First-principles data

* Sr2(BO3)(IO3) in Pm: r2SCAN formation energy -2.14 eV per atom
* L12 YIn₃, under biaxial strain of -1.5% in the (001) plane: PBEsol resistivity from phonons at 300 K (in the basal plane) 11.48 μΩ cm, resistivity from phonons at 300 K (along c) 13.12 μΩ cm, electron-phonon coupling constant λ 0.426, electrons' mean free path at 300 K 10.38 nm [experiment: unstrained YIn3 (Pm-3m): resistivity = 8 μΩ cm (single crystal, 295 K, four-wire resistance)]
* ZrNi₂ZnSb₂ in I4̄2d: PBE density 7.66 g/cm³, cohesive energy 4.18 eV/atom, states at Fermi level 0.05 per eV per atom
* rutile SnO2 in P42/mnm, started as Pnnm: MACE-MPA-0 (machine-learned potential) formation energy -1.82 eV per atom [experiment: formation enthalpy = -577.6 kJ/mol (tetragonal, 298.15 K)]